Laboratory data

Researchers measured HfC (NaCl type, Fm-3m, 8 atoms per cell, 1163 K) and found that its unit cell volume is 100.1 Å³, or 12.51 Å³ per atom. Researchers measured Ti5P3 (Mn5Si3 type, P63/mcm, Z = 2, Ti-rich) and found that its unit cell volume is 229.3 Å³, or 14.33 Å³ per atom. When FeBiO3 (R3c, hexagonal axes, 30 atoms per cell, polycrystal, 300 K, time-of-flight neutron diffraction) is measured, the unit cell volume is 373.2 Å³, or 12.44 Å³ per atom. When CoCO3 (G0_1, R-3c, hexagonal axes, 30 atoms per cell) is measured, the unit cell volume is 281.2 Å³, or 9.37 Å³ per atom. When Sr2RuO4 (K2NiF4 type, tetragonal, I4/mmm, Z = 2, powder, diffraction) is measured, the unit cell volume is 190.9 Å³, or 13.63 Å³ per atom. Researchers measured TiO2 (P42/mnm, 6 atoms per cell, diffraction) and found that its unit cell volume is 62.28 Å³, or 10.38 Å³ per atom. When ZnS (wurtzite, P63mc, Z = 2) is measured, the unit cell volume is 79.19 Å³, or 19.80 Å³ per atom. When ZrSn2 (C54 (TiSi2 type), Fddd, 24 atoms per cell, powder XRD) is measured, the unit cell volume is 536.3 Å³, or 22.35 Å³ per atom. Researchers measured Cu2OSeO3 (cubic P2_13, P213, 56 atoms per cell, 300 K, X-ray powder diffraction) and found that its unit cell volume is 710.6 Å³, or 12.69 Å³ per atom. When KReO4 (I41/a, Z = 4, 295 K, neutron powder diffraction) is measured, the unit cell volume is 409.2 Å³, or 17.05 Å³ per atom. Researchers measured La2O3 (A-type, P-3m1, 5 atoms per cell) and found that its unit cell volume is 82.34 Å³, or 16.47 Å³ per atom. When CaH2O2 (P-3m1, 5 atoms per cell, 298 K, diffraction) is measured, the unit cell volume is 54.86 Å³, or 10.97 Å³ per atom. Researchers measured ReB2 (P63/mmc, 6 atoms per cell, powder, 300 K, X-ray diffraction) and found that its unit cell volume is 54.41 Å³, or 9.07 Å³ per atom. When BaCu2O2 (I41/amd, Z = 4, diffraction) is measured, the unit cell volume is 329.5 Å³, or 16.48 Å³ per atom. When YbMgPd (Pnma, 12 atoms per cell, diffraction) is measured, the unit cell volume is 263.2 Å³, or 21.93 Å³ per atom. When LiF (Fm-3m, Z = 4, 300 K) is measured, the unit cell volume is 65.44 Å³, or 8.18 Å³ per atom.